Simulation summary

Crystal  Symmetry  Theory  Computed band gap [eV]  experiment
WMoSe2S2  P-6m2  HSE06+D3  0.88  WMoSe2S2 (alloy, P63/mmc): optical gap 1.74 eV (nanostructure, UV-Vis absorbance)
LaTiSbO6  P-31c  HSE06 hybrid DFT  4.82  -